Computed values

When In4P3Sb (space group Amm2) (-0.75% biaxial strain in the (100) plane) is calculated with GFN1-xTB (tight binding) (remark: without LO-TO splitting), the top optical phonon is 334 cm-1.
When Ca1 O5 Si2 (space group P-1) is calculated with DFT-r2SCAN (remark: without LO-TO splitting), the top optical phonon is 1067 cm-1.
When Al2 Au2 Ce1 (space group P4/nmm) is calculated with DFT-r2SCAN (remark: without LO-TO splitting), the top optical phonon is 321 cm-1.
We ran DFT-r2SCAN on K2C3O3N3H (dipotassium cyanurate) (space group Cmcm) (remark: without LO-TO splitting) and found that its top optical phonon is 3355 cm-1.
When In2BiSbS6 (space group Pmn21) is calculated with DFT-r2SCAN (remark: without LO-TO splitting), the top optical phonon is 323 cm-1.
We ran DFT (LDA) on H3 I1 Si1 (space group Pmn2_1) (at 4.5 GPa) (remark: without LO-TO splitting) and found that its top optical phonon is 2185 cm-1.
When GaTaO4 (gallium tantalate) (space group Cmmm) is calculated with DFT-PBEsol (remark: without LO-TO splitting), the top optical phonon is 818 cm-1.
When Ag1 H1 S1 (space group Aem2) (+1.5% biaxial strain in the (100) plane) is calculated with rVV10 (remark: without LO-TO splitting), the top optical phonon is 2404 cm-1.
We ran DFT-PBEsol on Nb1 Rh2 Zr2 (space group Immm) (remark: without LO-TO splitting) and found that its top optical phonon is 244 cm-1.
When ordered Ba0.5Sr0.5Te (space group R-3m) (+3% uniaxial strain along [11-20]) is calculated with DFT-HSE06 (remark: without LO-TO splitting), the top optical phonon is 130 cm-1.
When Ba1 Lu2 S4 (space group Fd-3m) is calculated with DFT-PBEsol (remark: without LO-TO splitting), the top optical phonon is 326 cm-1.
When Cl6 K1 Mg1 Ti1 (space group C2/c) is calculated with r2SCAN+U+rVV10 (remark: without LO-TO splitting), the top optical phonon is 388 cm-1.
When Mo4 Ta1 Ti1 (space group P-3m1) is calculated with DFT-PBEsol (remark: without LO-TO splitting), the top optical phonon is 299 cm-1.
We ran DFT-PBEsol on C1 Lu3 Tl1 (space group Pm-3m) (on the lattice of La3TlC) (remark: without LO-TO splitting) and found that its top optical phonon is 239 cm-1.
When ordered PbZr0.5Ti0.5O3 (space group Cm) (-3% biaxial strain in the (010) plane) is calculated with DFT-PBEsol (remark: without LO-TO splitting), the top optical phonon is 793 cm-1.
We ran DFT-r2SCAN on ε-Cu3Sn (space group Pmmn) (-2.4% biaxial strain in the (010) plane) (remark: without LO-TO splitting) and found that its top optical phonon is 238 cm-1.
We ran DFT-r2SCAN on Ag3 Ge1 S2 Se2 (space group C2) (remark: without LO-TO splitting) and found that its top optical phonon is 355 cm-1.
In the lab, Ca(OH)2 (P-3m1) shows a highest zone-centre phonon of 3645 cm⁻¹ (brucite type, powder, infrared spectroscopy). We ran revTPSS on portlandite calcium hydroxide (remark: without LO-TO splitting) and found that its top optical phonon is 3668 cm-1.
When Al1 Pd8 (space group I4/mmm) is calculated with MACE-MPA-0 (machine-learned potential) (remark: without LO-TO splitting), the top optical phonon is 204 cm-1.
We ran MACE-MPA-0 (machine-learned potential) on Hf1 O3 Y2 (space group I4/mmm) (remark: without LO-TO splitting) and found that its top optical phonon is 327 cm-1.
When B3AlP3Sb (space group Cm) is calculated with DFT-PBEsol (remark: without LO-TO splitting), the top optical phonon is 741 cm-1.
Experiment gives unstrained KNbO3 (R3m) a highest zone-centre phonon of 600 cm⁻¹ (A1(TO) frequency). We ran DFT-PBEsol on rhombohedral potassium niobate (space group R3m) (+3% shear strain between [11-20] and [1-100]) (remark: without LO-TO splitting) and found that its top optical phonon is 572 cm-1.
We ran r2SCAN+rVV10 on ordered CuIn0.5Ga0.5Te2 (space group I-42m) (remark: without LO-TO splitting) and found that its top optical phonon is 219 cm-1.
When Ta2TiVN4 (space group P4mm) is calculated with DFT-PBEsol (remark: without LO-TO splitting), the top optical phonon is 679 cm-1.